First-principles data

* triclinic SnMn2NiO6 in P1: r²SCAN+U and HSE06 (remark: signs depend on the cell's orientation) piezoelectric coefficient d11 -0.1 pC/N, piezoelectric coefficient d12 -0.6 pC/N, piezoelectric coefficient d13 0.2 pC/N, piezoelectric coefficient d14 2.7 pC/N, piezoelectric coefficient d15 0.1 pC/N, piezoelectric coefficient d16 -2.6 pC/N
* GdFe0.25Ti0.75O3 in Pnma, substitutionally disordered alloy: r²SCAN+U mixing energy -30.1 meV atom⁻¹, alloy interaction parameter -0.803 eV per shared site, net spin magnetic moment per atom 1.10 μB per atom, mass per unit volume 7.15 g/cm3, excess volume relative to Vegard's law 0.5 %
* tetragonal ZrBaN2 in P4/nmm, (100) slab, 6.2 Å thick film: HLE17 calculated minimum vertical band gap 1.789 eV [lab value: bulk ZrBaN2 (P4/nmm): smallest direct gap = 1.99 eV (298 K, diffuse reflectance)]
* orthorhombic Dy2RbCl7 in Pnma, at T = 300 K: r²SCAN+rVV10 frequency at which the normalised accumulated lattice thermal conductivity for 100 nm crystallites reaches 50% 33 cm^-1, frequency at which the normalised accumulated lattice thermal conductivity for 100 nm crystallites reaches 90% 160 cm^-1
* bixbyite Y2O3, Hf_Y-O_i associate: HSE06 (remark: shallow levels aren't counted) highest stable charge state 2 e, most negative thermodynamically stable charge state -2 e
* C13H10Cl2N2PdS in P-1: HSE06 calculated smallest direct gap 2.33 eV, calculated SOC-corrected band gap 2.28 eV
* trigonal In2CdPt9 in P-3m1: MACE-MPA-0 (machine-learned potential) V/N 16.6 A^3/atom
* monoclinic PdSiS3 in C2/m, (001) slab, S termination above Si, from the bulk band edges: r²SCAN+rVV10 surface EA 4.85 eV
* orthorhombic SnZnO2 in Imma: r²SCAN+D3(BJ) calculated E_gap 1.68 eV
* perovskite SnCdO3: DD-RSH-CAM with spin-orbit coupling calculated bandgap difference (lowest direct − fundamental, DD-RSH-CAM) 0.00 eV
* CaFe4Al8 in I4/mmm: r2SCAN vibrational free energy F_vib at T = 50 K 46 meV atom⁻¹, vibrational free energy F_vib at T = 100 K 45 meV atom⁻¹, vibrational free energy F_vib at T = 200 K 34 meV atom⁻¹, vibrational free energy F_vib at T = 298 K 15 meV atom⁻¹, vibrational free energy F_vib at T = 600 K -86 meV atom⁻¹, vibrational free energy F_vib at T = 1000 K -279 meV atom⁻¹
* Cu4TiS4 in I-42m: r²SCANh calculated E_gap 2.24 eV
* tetragonal MoCu2Se4 in I-42m, holes: r²SCAN + spin-orbit coupling (remark: The undoped crystal's own electrons and holes change the coefficient by 10 μV/K or more up to 10¹⁸ per cm³ at 900 K, and the second set's often at heavier doping and lower temperature too. Those values hang on the gap, and on giving electrons and holes the same relaxation time. r2SCAN usually makes a gap too narrow. HSE06 gives these bands a gap of 1.51 eV) Seebeck coefficient S at T = 300 K and doping concentration 1e+18 cm⁻³ 555 μV K⁻¹, Seebeck coefficient S at T = 300 K and doping concentration 1e+19 cm⁻³ 360 μV K⁻¹, Seebeck coefficient S at T = 300 K and doping concentration 1e+20 cm⁻³ 191 μV K⁻¹, Seebeck coefficient S at T = 300 K and doping concentration 1e+21 cm⁻³ 69 μV K⁻¹
* rhombohedral MnCs4As2Cl12 in R-3m: r²SCAN+U+rVV10 number of 5p electrons per cesium atom in filled states 6.0, mean energy of the filled cesium 5p states measured from the valence band edge -6.99 eV, number of 3d electrons per manganese atom in filled states 5.2, mean energy of the filled manganese 3d states measured from the valence band edge -2.97 eV, number of 4s electrons per arsenic atom in filled states 1.9, mean energy of the filled arsenic 4s states measured from the valence band edge -9.72 eV
* triclinic C16H15 in P-1, pressure: 2 GPa: r²SCAN+D3(BJ) (remark: without LO-TO splitting) highest Γ-point phonon frequency 3213 cm^-1
* cubic Ga2PtLi in Fm-3m: r2SCAN Drude plasma frequency 7.44 eV, r.m.s. Fermi speed 11.9 ×10⁵ m/s, interconnect figure of merit ρλ 10.9 ×10⁻¹⁶ Ω m²